Computed values

[r2SCAN+rVV10] CsYbGaTe3 (space group Cmcm): orbital-resolved DOS at EF for Yb 5d (eV⁻¹ per Yb atom) = 0.040, orbital-resolved DOS at EF for Yb 4f (eV⁻¹ per Yb atom) = 3.62, orbital-resolved DOS at EF for Ga 4s (eV⁻¹ per Ga atom) = 0.15, orbital-resolved DOS at EF for Ga 4p (eV⁻¹ per Ga atom) = 0.082, orbital-resolved DOS at EF for Te 5s (eV⁻¹ per Te atom) = 0.008, orbital-resolved DOS at EF for Te 5p (eV⁻¹ per Te atom) = 0.071
[r2SCAN] Bi14O16(SeO4)5 (space group C2): electron Fröhlich parameter αe = 3.19, Eb (electron polaron) = 146 meV, polaronic electron mass = 1.9 mₑ, average longitudinal optical (LO) phonon energy = 44 meV
[r2SCAN] BaSrCu3CmO7 (space group Pmm2) (remark: One compound that might be among its lowest competing phases, Ba8Sr2Cu15Cm5O35 (structure by analogy, space group Pmm2, with 65 atoms in its primitive cell), went uncalculated, so the energy above the hull may be too low): convex hull distance ΔE_hull = 21 meV/atom
[r2SCAN+rVV10] monolayer SnS2/MoSi2 (110) interface (remark: the sheet didn't stay whole): work of separation without relaxation = 2.200 J m⁻², interlayer distance = 2.364 Å, work function Φ of the contact = 4.107 eV, vacuum level shift on adding the 2D layer = 1.073 eV
[r2SCAN+rVV10] Zr2Se3S3 (space group Pm), temperature: 300 K: median phonon group velocity (heat-carrying modes, minimum-κ direction) = 1.3 km/s, median τph (heat carriers, lowest-κ direction) = 79 ps
[r2SCAN] chondrodite (Mg5Si2O8F2): ratio of bulk modulus to shear modulus = 1.61, speed of longitudinal sound waves = 8.45 km/s, transverse wave speed cT = 4.93 km/s, Debye-averaged speed of sound = 5.47 km/s, θ_Debye = 744 K, minimum phonon thermal conductivity = 2.1 W/m-K
[r2SCAN] CuMoC2O4NH5 (space group P-1): shear modulus G = 13.8 GPa, modulus of elasticity = 36.0 GPa, Poisson ratio (ν) = 0.31, calculated density = 2.90 g/cm^3, B = 23.1 GPa, elastic anisotropy index Aᵁ = 3.7
[HSE06] CaLaON (space group Pmma): calculated bandgap energy = 2.32 eV
[r2SCAN + spin-orbit coupling] Sr2NBr (space group R-3m): spin-splitting energy ΔE (VB) = 0.00 meV, valence-band spin-splitting coefficient α = 0.00 eV Å, conduction-band spin splitting = 0.00 meV, SOC-induced spin-splitting parameter α (conduction band) = 0.00 eV Å
[r2SCAN] YMgB (space group Cmcm): Y 4d orbital occupancy per atom = 2.2, mean energy of the filled yttrium 4d states measured from the Fermi level = -1.90 eV, B 2p orbital occupancy per atom = 2.5, mean energy of the filled boron 2p states measured from the Fermi level = -3.34 eV
[r2SCAN+rVV10] V2O5 (001) grown on SnF3 (111): work of separation = 0.137 J m⁻², minimum interfacial distance = 2.66 Å, interfacial dipole energy = 0.167 eV
[r2SCAN+rVV10] PuAs (space group Fm-3m): shear modulus G = 46.7 GPa, modulus of elasticity = 114 GPa, Poisson ratio (ν) = 0.22, calculated density = 10.2 g/cm^3, B = 68.1 GPa, elastic anisotropy index Aᵁ = 1.5 [experiment: density 10.39 g/cm³ (fcc), bulk modulus 69 GPa]
[r2SCAN+U] Ba3CuNb2O9 (space group C2/m): maximum integrated spin magnetization within an atomic sphere = 0.74 μB
[r2SCAN] SrAu2Ga2 (space group P4/nmm): SC gap = 0.23 meV, superconducting gap spread = 28 %, London magnetic penetration depth = 49 nm, coherence length in the superconducting state = 410 nm, γ (with electron-phonon mass enhancement) = 7.9 mJ/(K² mol of formula units), density of states at the Fermi level for both spins = 0.40 per eV per atom
[r2SCAN] Ag3SbS4 (space group Pmn21): longitudinal piezoelectric e constant maximised over direction = 0.49 C/m², effective d33 along the optimum direction = 13.5 pC/N, maximum shear piezoelectric charge constant = 23.1 pC/N, magnitude of the hydrostatic piezoelectric strain constant = 0.9 pC/N, maximum longitudinal piezoelectric voltage coefficient g33* = 130 mV m/N, (k_t²)_max = 3.0 %
[r2SCAN+rVV10] monolayer phosphorene/PtTe2 interface: work of separation without relaxation = 0.323 J m⁻², interlayer distance = 3.423 Å, work function Φ of the contact = 4.384 eV, vacuum level shift on adding the 2D layer = 0.120 eV
[r2SCAN] Au5GaSn (space group P4/mmm): plasma frequency = 7.01 eV, RMS Fermi velocity = 10.3 ×10⁵ m/s, λ × ρ0 = 10.7 ×10⁻¹⁶ Ω m², smallest principal plasma frequency = 6.81 eV, maximum Drude plasma frequency = 7.12 eV, resistivity scaling figure of merit ρλ for the best axis = 10.5 ×10⁻¹⁶ Ω m²
[r2SCAN+U] CuPd2O4 (space group Fd-3m): real part of the dielectric constant at a wavelength of 633 nm = 4.8, imaginary permittivity ε″ at 633 nm = 23
[r2SCAN] Na6Be8O11 (space group P-1): formation energy = -2.43 eV/atom
[r2SCAN] Sc2Cu4Be3 (space group Fmmm): average Bader volume of Sc = 10.6 Å3, average Bader volume of Cu = 17.6 Å3, average Bader volume of Be = 7.0 Å3
[r2SCAN] Cu4SnS4 (space group P21/c): atomic volume = 18.6 Å³ per atom [experiment: volume 18.66 Å³/atom (170 K, diffraction)]
[r2SCAN+U+rVV10] CuMoTeO6 (space group P-421m): Cu 3d orbital occupancy per atom = 9.1, centroid of the occupied Cu 3d PDOS (E_VBM = 0) = -3.44 eV, Mo 4d orbital occupancy per atom = 3.4, centroid of the occupied Mo 4d PDOS (E_VBM = 0) = -4.15 eV, Te 5s orbital occupancy per atom = 1.4, centroid of the occupied Te 5s PDOS (E_VBM = 0) = -7.80 eV
[HSE12s] Y3ScAl4 (space group Im-3m): calculated bandgap energy = 0.00 eV
[r2SCAN+rVV10] Au (111) grown on BaSi2O5 (100) (remark: this method failed a lab check: work of separation): work of separation = 0.371 J m⁻²